HSEsol run on rocksalt SmTe, 4f electrons not frozen in the core finished: calculated minimum vertical gap between the valence and conduction bands = 0.55 eV; vs experiment: band gap 0.63 eV
HSE06 run on O3PdSr2 (space group Pmm2) finished: calculated minimum vertical gap between the valence and conduction bands = 2.02 eV, calculated band gap with SOC = 1.75 eV